First-principles data

compound	symmetry	system	method	remark	result	observed
LiVFeSi	F-43m	-	HSE06	-	computed band-gap energy 1.2 eV	-
Ruddlesden–Popper Sr3Ti2O7	-	-	r²SCAN	-	mean atomic volume Vat (T = 300 K) 13.13 Å3/atom; density at 300 K 4.96 g/cm3; static bulk modulus 154 GPa; bulk modulus at 0 K 149 GPa	volume = 12.92 Å³/atom (diffraction)
La4AuSn	P21/m	-	r²SCAN	-	average volume per atom 31 Å3/atom	-
AlAs(110) [F-43m]/AlInAs2(100) [P-4m2] [zincblende (110)] heterojunction, fit 2	-	-	HSE06	not checked against measurements	Ev(AlAs) - Ev(AlInAs2) -0.49 eV; Ec(AlAs) - Ec(AlInAs2) 0.07 eV	-
MgZnSi2As4	I-4	holes	r2SCAN + SOC	-	max. power factor/τ (T = 300 K) 10 ×10¹⁰ W/(m K² s); max. power factor/τ (T = 600 K) 36 ×10¹⁰ W/(m K² s); max. power factor/τ (T = 900 K) 62 ×10¹⁰ W/(m K² s)	-
2H-AlN	-	defect pair of a substitutional Si impurity at the Al site and a substitutional S impurity at the N site (SiAl–SN)	HSE06	at or just beyond a band edge in HSE06	(0/−2) charge transition level above the VBM 5.91 eV; (0/−2) charge transition level below the CBM -0.31 eV	-
S2I2O11	No. 14	O vacancy (VO), 4e (0.08, 0.67, 0.68), μi from equilibrium with the host's decomposition phases	r2SCAN+rVV10 with HSE06 band edges	further charges may be stable	defect formation enthalpy with the Fermi energy at midgap 0.53 eV	-
calcium manganese carbide (CaMn2C2)	No. 139	-	r²SCAN	-	Drude plasma frequency 3.53 eV; √⟨v_F²⟩ 4.85 ×10⁵ m/s; interconnect figure of merit ρλ 19.5 ×10⁻¹⁶ Ω m²; ωp,min 1.22 eV; ωp,max 4.23 eV; best-axis ρλ 13.5 ×10⁻¹⁶ Ω m²	-
Pt(100) [Fm-3m]/KAlF4(001) [P4/mbm] junction	-	-	r2SCAN+rVV10	-	minimum distance across the interface d_min 3.24 angstrom; interface dipole potential 0.709 eV	-
monoclinic HfO2	-	defect pair of a substitutional Sc impurity at the Hf site and a substitutional N impurity at the O site (ScHf–NO)	HSE06	-	metastable (+1/0) charge transition level above the VBM 2.20 eV; metastable (+1/0) charge transition level below the CBM 3.48 eV; metastable (0/−1) charge transition level above the VBM 2.18 eV; metastable (0/−1) charge transition level below the CBM 3.51 eV; metastable (−1/−2) charge transition level above the VBM 2.00 eV; metastable (−1/−2) charge transition level below the CBM 3.68 eV	-
Cs4ClI3	No. 65	neutral I self-interstitial (I_i), supercell size: 32 atoms, reference: pure elements	r2SCAN+rVV10	doubtful: the cell, or its vacuum, may be too small for this result	defect formation enthalpy ΔHf 0.4 eV	-
mercury osmium fluoride (HgOs2F11)	No. 12	-	r²SCAN	-	magnitude of the Hg spin magnetic moment with spin-orbit coupling 0.32 Bohr magnetons; magnitude of the Os spin magnetic moment with spin-orbit coupling 1.23 Bohr magnetons	-